compound & space group & system & functional & remark & result & observed \\
\hline
Al$_5$P$_3$Se$_3$ & Pmm2 & conduction-band electrons & HSE06+SOC & - & maximum S²σ/τ at 300 K 5.7 ×10¹⁰ W/(m K² s); maximum S²σ/τ at 600 K 19 ×10¹⁰ W/(m K² s); maximum S²σ/τ at 900 K 35 ×10¹⁰ W/(m K² s) & - \\
W$_2$FeLi$_2$O$_8$ & P$\bar{1}$ & - & HSE06 & - & computed minimum direct band gap 2.72 eV; computed band gap with SOC 2.63 eV & - \\
Pd2Ga on β-Ga2O3(100) & - & - & r2SCAN with HSE06 band edges & this method failed its lab check & electron injection barrier 0.70 eV; hole injection barrier 3.48 eV & - \\
AlCu & I4$_1$/amd & - & r2SCAN & - & absolute value of eQV_zz/h at the aluminum nucleus 0.232 MHz; highest pure quadrupole resonance frequency of aluminum 0.070 MHz & - \\
ordered Hf$_{0.5}$Zr$_{0.5}$N & P$\bar{6}$m2 & Nb dopant on a Hf site, 1-in-9 replacement & PBEsol & - & density of states within about 0.4 eV of the Fermi energy 0.263 states/eV per atom & - \\
Fddd TiSi2(001) on R-3m CaGa2As2(10-14) & - & - & r2SCAN+rVV10 & - & closest atomic contact across the interface 2.48 Å; interface dipole barrier 0.21 eV & - \\
Ti$_3$Rb$_3$P$_7$S$_{25}$ & P6$_3$ & - & r2SCAN+rVV10 & - & ΔE$_{hull}$ 0.0 meV atom⁻¹; cohesion energy 3.93 eV atom⁻¹; density 2.38 g/cm³ & - \\
ZrZnBa$_2$S$_5$ & Cmc2$_1$ & p-type transport & HSE06+SOC & - & Seebeck coefficient at 900 K and a carrier concentration of 1e+18 cm⁻³ 732 μV/K; Seebeck coefficient at 900 K and a carrier concentration of 1e+19 cm⁻³ 534 μV/K; Seebeck coefficient at 900 K and a carrier concentration of 1e+20 cm⁻³ 338 μV/K; Seebeck coefficient at 900 K and a carrier concentration of 1e+21 cm⁻³ 159 μV/K & - \\
VYF$_5$ & C2/c & - & HSE06 & - & size of the largest magnetic moment inside any vanadium atomic sphere 2.25 μ_B & - \\
CuLaTeS(010) & P2$_1$/c & top layer La, then Te, from the bulk band edges & r2SCAN & - & surface ionization potential 3.2 eV & - \\
half-Heusler BiPtLu & - & - & r2SCAN+rVV10, with independent particles & - & k (film, λ = 193 nm) 2.69; n (film, λ = 193 nm) 1.97; thickness for OD 3 at 193 nm 39 nm & - \\
GaLi$_5$S$_4$ & P2$_1$/m & - & r2SCAN & - & centroid of the Li-projected phonon DOS 294 cm-1; centroid of the Ga-projected phonon DOS 184 cm-1; centroid of the S-projected phonon DOS 223 cm-1 & - \\
ZnH$_2$Se$_2$O$_8$ & P2$_1$/c & conduction-band electrons & r2SCAN+SOC & - & Seebeck coefficient at 600 K and a carrier concentration of 1e+18 cm⁻³ -505 μV/K; Seebeck coefficient at 600 K and a carrier concentration of 1e+19 cm⁻³ -309 μV/K; Seebeck coefficient at 600 K and a carrier concentration of 1e+20 cm⁻³ -133 μV/K & - \\
C10H6CaN4O4 & I41/amd & - & r2SCAN+rVV10 & - & Pugh's ductility index (B/G) 3.04; P-wave velocity V$_P$ 4.98 km/s; shear wave velocity 2.38 km/s; average sound velocity 2.68 km/s; Debye temperature 362 K; amorphous limit of the lattice thermal conductivity 1.1 W/(m K) & - \\
Lu$_2$SrK$_7$B$_{15}$O$_{30}$ & R32 & - & r2SCAN & - & bandgap pressure coefficient α$_P$ 12.3 meV/GPa; computed slope of E$_g$ versus the natural logarithm of volume -0.65 eV; computed direct-gap volume deformation potential a$_V$ -0.57 eV; bulk modulus of elasticity 52.7 GPa & - \\
C$_2$H$_9$GeNO & Pnma & - & r2SCAN+rVV10 & - & elastic tensor component C$_{44}$ 2.5 GPa; elastic tensor component C$_{55}$ 10.6 GPa; elastic tensor component C$_{66}$ 3.2 GPa & - \\
TmHo$_3$Na$_4$Se$_8$ & R$\bar{3}$m & - & r2SCAN+rVV10 & - & in-plane electron effective mass m*$_{ab}$ 0.46 m0; electron effective mass m$_e$* along the c direction 0.70 m0 & - \\
Bi$_4$Ag$_3$MgSr$_2$ & P$\bar{4}$m2 & - & r2SCAN+rVV10 & - & average Bader charge of Sr 1.45 e; average Bader charge of Mg 1.52 e; average Bader charge of Ag -0.35 e; average Bader charge of Bi -0.84 e & - \\
HfSnGe2O7 & C2 & - & r2SCAN & - & directionally averaged high-frequency permittivity 4.14 & - \\
ordered Sn$_{0.5}$Ge$_{0.5}$Te(01$\bar{1}$5) & R3m & - & r2SCAN & - & surface formation energy 0.2 J m-2 & - \\
Ga$_2$AgSc & Pnma & - & r2SCAN & - & elastic tensor component C$_{11}$ 162 GPa; elastic tensor component C$_{12}$ 71.9 GPa; elastic tensor component C$_{13}$ 52.9 GPa; elastic tensor component C$_{22}$ 159 GPa; elastic tensor component C$_{23}$ 65.3 GPa; elastic tensor component C$_{33}$ 182 GPa & - \\
Ba4TiIrO8 & Cmmm & - & HSE06 & - & size of the largest magnetic moment inside any iridium atomic sphere 0.49 μ_B & - \\
Sb$_2$S$_3$ (diantimony trisulfide) & C2/m & T/K = 300 & r2SCAN+rVV10 & - & median free path ℓ of the phonons that carry heat 11 nm; median v$_g$ (heat carriers) 1.8 km/s; median lifetime of heat-carrying phonons 6.3 ps & - \\
NbI$_3$ (niobium(III) iodide) & C2/m & - & r2SCAN+rVV10 & has imaginary modes & most negative vibrational frequency of the lattice -102 cm-1; phonon cut-off frequency ν$_{max}$ 212 cm-1; frequency of the highest longitudinal optical (LO) mode at the Γ point 208 cm-1 & - \\
Bi$_2$RhTi$_6$ & P$\bar{6}$2m & - & r2SCAN & - & number of electrons in occupied 3d states per Ti atom 2.9; normalized first moment of the occupied Ti 3d projected density of states about E$_F$ -1.52 eV; number of electrons in occupied 4d states per Rh atom 8.2; normalized first moment of the occupied Rh 4d projected density of states about E$_F$ -3.53 eV; number of electrons in occupied 6s states per Bi atom 1.6; normalized first moment of the occupied Bi 6s projected density of states about E$_F$ -12.01 eV & - \\
Sc$_2$Cu$_2$Ba$_4$O$_9$ & Fmmm & - & r2SCAN+U & - & absolute value of eQV_zz/h at the copper nucleus 39.6 MHz; highest pure quadrupole resonance frequency of copper 20.8 MHz; V$_{zz}$ at the Sc nucleus 5.72 ×10²¹ V/m²; (V$_{xx}$ − V$_{yy}$)/V$_{zz}$ at the Sc site 0.36; absolute value of eQV_zz/h at the scandium nucleus 30.4 MHz; highest pure quadrupole resonance frequency of scandium 6.44 MHz & - \\
SnCaK$_2$Br$_6$ & R3 & - & r2SCAN+rVV10 & - & formation energy -1.7 eV atom⁻¹ & - \\
WSe$_3$ (tungsten triselenide) & Im$\bar{3}$ & - & PBEsol & - & lowest zone-centre optic mode frequency (negative when imaginary) 86.52 cm-1 & - \\
orthorhombic perovskite caesium calcium iodide(100) & - & top layer 2 I, then Cs & r2SCAN+rVV10 & - & outward relaxation of surface I atoms relative to the slab center -0.10 Å & - \\
BiTeCl (bismuth tellurium chloride) & P6$_3$mc & - & HSE06 & - & computed minimum direct band gap 1.84 eV & band gap 0.77 eV (an absorption edge that doping may raise slightly, at 5 K, by infrared transmission, on thin flakes) \\
In$_2$CuGeO$_6$ & P2$_1$/c & - & r2SCAN & - & formation energy -1.6 eV atom⁻¹ & - \\
δ-WN & P-6m2 & - & r2SCAN & - & atomic volume 10 A^3/atom & volume 10.23 Å³/atom (diffraction) \\